Al6N3As2Sb in Cm by PET-MAD-S 1.6 (machine-learned potential) (remark: without LO-TO splitting) => highest phonon wavenumber at q = 0 (without LO–TO splitting) 722 cm-1
Ca3MgFe2C6O18 in P-1 by r²SCAN+U (remark: without LO-TO splitting) => highest phonon wavenumber at q = 0 (without LO–TO splitting) 1449 cm-1
1T-hafnium disulfide in P-3m1, under 8 GPa pressure by optB88-vdW (remark: without LO-TO splitting) => highest phonon wavenumber at q = 0 (without LO–TO splitting) 370 cm-1 [experiment: HfS2 (P-3m1) at ambient pressure: highest zone-centre phonon 338 cm⁻¹ (Raman at room temperature)]
pyrite-type GeN2 in Pa-3, +1.5% biaxial strain in the (001) plane, other dimensions held by r²SCAN+D3(BJ) (remark: without LO-TO splitting) => highest phonon wavenumber at q = 0 (without LO–TO splitting) 965 cm-1
calcium chloride (CaCl2) in Fm-3m by PBE0 (remark: without LO-TO splitting) => highest phonon wavenumber at q = 0 (without LO–TO splitting) 192 cm-1
WO2 in Fm-3m, +1% biaxial strain in the (001) plane by PET-MAD-S 1.6 (machine-learned potential) (remark: without LO-TO splitting) => highest phonon wavenumber at q = 0 (without LO–TO splitting) 537 cm-1
ZnMnF6 (zinc manganese fluoride) in R-3, lattice fixed to that of ZnIrF6 by PBEsol (remark: without LO-TO splitting) => highest phonon wavenumber at q = 0 (without LO–TO splitting) 611 cm-1
PtSrSeO6 in P312, lattice fixed to that of SrPtWO6 by r²SCAN+D3(BJ)-ATM (remark: without LO-TO splitting) => highest phonon wavenumber at q = 0 (without LO–TO splitting) 682 cm-1